DFT results

## SnCu8S8 in P-4m2, #115
r2SCAN meta-GGA results
DOS at the Fermi level: 0.66 per eV per atom

## GaAlP2 in I-42d, (001) surface, ending in half a plane of P over GaAl
r2SCAN meta-GGA results
surface energy: 1.4 J m⁻²

## ZnRuNiSc in F-43m, #216
r2SCAN meta-GGA results
unscreened Drude plasma frequency ħω_p: 5.02 eV
energy of the lowest plasmon mode: 14.18 eV
−ε′/ε″ (633 nm): 0.10
solar absorptivity of the opaque material: 41 %
T_vis of a 10 nm film: 27 %
average imaginary part of the interband relative permittivity (800–2500 nm): 32

## Ti2V2Ni in I4/mmm
r2SCAN meta-GGA results
net spin moment: 0.0 μB per atom

## B2 zirconium cobalt
r2SCAN0 results
lattice parameter a: 3.253 angstrom
measured: a = 3.197 Å (B2)

## B2 ZnAu in Pm-3m, #221
r2SCAN meta-GGA results
C11: 144 GPa
C12: 133 GPa
C44: 53.1 GPa
measured: C11 = 141.8 GPa (single crystal, ultrasonic pulse echo), C12 = 133.9 GPa (single crystal, experiment), C44 = 66.6 GPa (single crystal, 0 K, resonant ultrasound spectroscopy)

## quaternary Heusler SnNiCoMn, -0.5% isotropic strain within the (001) plane
HSE06 hybrid DFT results
lowest Γ-point phonon frequency excluding acoustic modes (imaginary reported as negative): 187.0 cm-1

## Rh2MnZr3 in Cmmm, #65
r2SCAN meta-GGA results
net spin moment: 0.4 μB per atom

## C9H6FeO8 in P-1, #2
r2SCAN with spin–orbit coupling results
valence-band spin-splitting energy: 0.00 meV
linear-in-k valence-band spin-splitting parameter: 0.00 eV Å
magnitude of the conduction-band spin splitting: 0.00 meV
conduction band spin splitting parameter α_c: 0.00 eV Å

## Pt4Sr2GeSi3 in P-4m2, #115
r2SCAN meta-GGA results
interband imaginary permittivity ε″ at 0.5 eV: 41
interband imaginary permittivity ε″ at 0.75 eV: 49
interband imaginary permittivity ε″ at 1 eV: 50
interband imaginary permittivity ε″ at 1.25 eV: 24
interband imaginary permittivity ε″ at 1.5 eV: 24
interband imaginary permittivity ε″ at 2 eV: 12

## CeLiCsO3 in Cmcm, #63
r2SCAN meta-GGA results
number of 5p electrons per cesium atom in filled states: 5.9
normalized first moment of the occupied Cs 5p projected density of states about the VBM: -7.08 eV
number of 5d electrons per cerium atom in filled states: 1.5
normalized first moment of the occupied Ce 5d projected density of states about the VBM: -1.98 eV
number of 4f electrons per cerium atom in filled states: 0.9
normalized first moment of the occupied Ce 4f projected density of states about the VBM: -0.68 eV

## BaGe7P12(11-20) slab in R-3, #148, top layer Ge, then P, from the bulk band edges
r2SCAN meta-GGA results
surface ionization energy: 4.9 eV